{"formula": "GdMnO3", "sg": "Pnma", "xc": "RPBE", "longitudinal speed of sound [km/s]": 5.31, "transverse speed of sound [km/s]": 2.88, "Debye temperature [K]": 412, "expt.": "Debye temperature 474 K (calorimetric, approximate, from low-temperature specific heat)"}
{"formula": "ZrSiS", "sg": "P4/nmm", "xc": "BLYP", "longitudinal speed of sound [km/s]": 6.58, "transverse speed of sound [km/s]": 3.93, "Debye temperature [K]": 489}
{"formula": "EuO", "sg": "Fm-3m", "xc": "r2SCAN+rVV10", "longitudinal speed of sound [km/s]": 4.77, "transverse speed of sound [km/s]": 2.77, "Debye temperature [K]": 362, "expt.": "Debye temperature 353 K"}
{"formula": "amorphous B26.8O57.9Ba10.5Al4.7", "xc": "r2SCAN+rVV10", "remark": "a learned potential made the glass", "longitudinal speed of sound [km/s]": 4.20, "transverse speed of sound [km/s]": 2.19}
{"formula": "Y3Fe5O12", "sg": "Ia-3d", "xc": "r2SCAN meta-GGA", "longitudinal speed of sound [km/s]": 7.14, "transverse speed of sound [km/s]": 3.80, "Debye temperature [K]": 556, "expt.": "longitudinal speed of sound 7.193 km/s (garnet, 293 K, Hill average of single-crystal elastic constants, ultrasonic pulse), transverse speed of sound 3.87 km/s (garnet, single crystal), Debye temperature 385 K (garnet, powder, Fe at octahedral 16a site, from recoil-free fraction, Mössbauer absorption area)"}
{"formula": "cubic YB6", "sg": "Pm-3m", "xc": "LAK", "longitudinal speed of sound [km/s]": 8.86, "transverse speed of sound [km/s]": 4.77, "Debye temperature [K]": 670, "expt.": "Debye temperature 706 K (CaB6-type cubic, single crystal, calorimetric, low-temperature specific heat)"}
{"formula": "amorphous Si20.1B18.5O48.5N12.9", "xc": "r2SCAN+rVV10", "remark": "a learned potential made the glass", "longitudinal speed of sound [km/s]": 5.75, "transverse speed of sound [km/s]": 3.30}
{"formula": "amorphous Si67B33 oxynitride with 18% N", "xc": "r2SCAN+rVV10", "remark": "a learned potential made the glass", "longitudinal speed of sound [km/s]": 6.06, "transverse speed of sound [km/s]": 3.49}